Computed values

When Cs4CuNiS4 (I222) is calculated with r²SCAN, the calculated least direct gap is 0.48 eV.
When ZnMnWBr7 (C2221) (double counting: following, kelvin: 600) is calculated with PBEsol+DMFT at 600 K, paramagnetic, the paramagnet's gap by DMFT is 0.0 eV, the paramagnet's largest lasting local moment along one axis by DMFT is 4.9 μB and the largest instantaneous local moment along one axis by DMFT is 4.88 μB.
We ran r²SCAN on VReAs2 (P21/m) and found that its volume is 15.8 Å³/atom.
When CdCl2-type NiI2 is calculated with r2SCAN+rVV10, the density-of-states mass of the electrons is 5.91 mₑ, the electron mass in the lightest direction is 1.18 mₑ, the electron mass in the heaviest direction is 13.99 mₑ, the electrons' distance to the next band at their edge is 0.45 eV, the density-of-states mass of the holes is 3.97 mₑ and the hole mass in the lightest direction is 1.12 mₑ.
We ran r2SCAN+U+rVV10 on TiCl3 (C2/m) and found that its volume is 24.1 Å³/atom. Measurements on it find a volume of 23.39 Å³/atom (diffraction).
When NaB2AsO6 (R-3) is calculated with r²SCAN, the density is 3.68 g/cm³, the energy above competing phases is 28 meV/atom and the cohesive energy is 5.42 eV/atom.
We ran r²SCAN on CaPt3Ge (P4mm) and found that its density is 12.53 g/cm³, its energy above competing phases is -35 meV/atom, its cohesive energy is 5.44 eV/atom and its states at Fermi level is 0.23 per eV per atom.
We ran r²SCAN on SrCeV2O8 (I-4m2) and found that its magnetic moment is 0.00 μB/atom.
When RbK3Nb3SbO12 (Cm) is calculated with PBE0, the calculated band gap with spin-orbit coupling is 4.46 eV and the density is 5.17 g/cm³.
We ran HSE06+D3(BJ) on Mg3SeTe2 (Imm2) (ε_[100] = -1.5%, uniaxial) and found that its calculated smallest direct gap is 2.993 eV.
We ran r²SCAN on Na14F13 (Fm-3m) and found that its density is 2.73 g/cm³, its energy above competing phases is 84 meV/atom and its cohesive energy is 3.74 eV/atom.
When CsAgPo (P4/nmm) is calculated with GGA-PBEsol, the volume is 36.4 Å³/atom.